Computed values

* L12 TaCo₃, +2% strain along [001], no Poisson relaxation: GGA-PBE theoretical band gap Eg 0.00 eV
* Co2Ni2B (Ibam): r²SCAN theoretical band gap Eg 0.00 eV
* orthorhombic RbSrCl₃ (#62): r²SCAN theoretical band gap Eg 6.06 eV
* wurtzite InN (P63mc), +1.2% biaxial strain in the (0001) plane: WC (remark: doubtful: the gap is so narrow that the bands may be crossed or inverted) theoretical band gap Eg 0.02 eV [experiment: unstrained InN (P63mc): band gap 0.7 eV (approximate)]
* orthorhombic Ba₆Ti₅GeO₁₈ (#38): HSE theoretical band gap Eg 3.39 eV
* CuNi3Ag2Sn2 (Pmm2): r²SCAN theoretical band gap Eg 0.00 eV
* tetragonal CsAgI₂ (#129): HSE theoretical band gap Eg 2.40 eV
* Ag2GaSe2I (Cc): DD-r2SCANH with spin-orbit coupling theoretical band gap Eg 1.90 eV
* hexagonal ordered NiSe₀.₅S₀.₅ (#187): r²SCAN theoretical band gap Eg 0.46 eV
* wurtzite aluminium nitride: HSE06+D3(BJ) theoretical band gap Eg 5.54 eV [experiment: band gap 6.2 eV (2H, 300 K)]
* orthorhombic CsHgSbSe₃ (#63): r2SCAN+rVV10 theoretical band gap Eg 0.66 eV [experiment: band gap 1.6 eV (powder, diffuse reflectance)]
* trigonal La₂Se₂S (#164): HSE06@PBE theoretical band gap Eg 2.76 eV
* tetragonal AcCuOSe (#129): r2SCANh theoretical band gap Eg 2.43 eV
* Sr2RuH6 (Fm-3m): HSE theoretical band gap Eg 3.66 eV
* cubic TiPtSi (#216): GW (G0W0@PBE) theoretical band gap Eg 1.32 eV
* tetragonal niobium monohydride (NbH) (#139), biaxially strained by +0.75% in the (001) plane: r²SCAN theoretical band gap Eg 0.00 eV
* orthorhombic Cs₂Te₃ (#71): HSE theoretical band gap Eg 1.34 eV
* Ga2AlN3 (P3m1): GLLB-SC theoretical band gap Eg 3.84 eV [experiment: Ga2AlN3 (alloy, P63mc): band gap 4.09 eV (film, photoluminescence peak)]
* monoclinic LiLuMo₂O₈ (#3): r2SCANh theoretical band gap Eg 3.91 eV [experiment: LiLuMo2O8 (scheelite-type, I41/a): band gap 3.58 eV]
* monoclinic PtIBr (#14): HSE theoretical band gap Eg 2.30 eV
* cubic Ca₂OsH₆ (#225): HSE theoretical band gap Eg 4.00 eV
* tetragonal ordered Mg₀.₅Zn₀.₅F₂ (#119): GGA-PBE theoretical band gap Eg 4.55 eV
* monoclinic TlScZrS₆ (#12): HSE theoretical band gap Eg 1.87 eV
* rhombohedral Ba₂BiBr (#166): HSE theoretical band gap Eg 1.30 eV
* NbI2Br2 (Immm): r2SCAN+rVV10 theoretical band gap Eg 1.04 eV
* cubic NaLiAlSb (#216): HSE theoretical band gap Eg 0.00 eV
* trigonal InAl₂As₃ (#156): GW (G0W0@PBE) theoretical band gap Eg 1.34 eV
* L12 Cu₃Pd (#221): GGA-PBEsol theoretical band gap Eg 0.00 eV [experiment: Cu3Pd (Fm-3m): band gap 0 eV (a metal, no gap)]
* rhombohedral ordered In₀.₅Ga₀.₅N (#160), [0001] axis strained uniaxially by +1.5%: HSE06@PBE theoretical band gap Eg 1.12 eV [experiment: In0.5Ga0.5N (alloy, wurtzite, P63mc): band gap 1.75 eV (film, 295 K, optical absorption)]
* cubic Li₂CuAl (#225): r²SCAN theoretical band gap Eg 0.00 eV
* trigonal LaSbSiO₆ (#149): HSE theoretical band gap Eg 5.80 eV
* hexagonal lanthanum trichloride: HSE theoretical band gap Eg 5.76 eV [experiment: optical gap 6.53 eV (10 K, luminescence excitation spectrum)]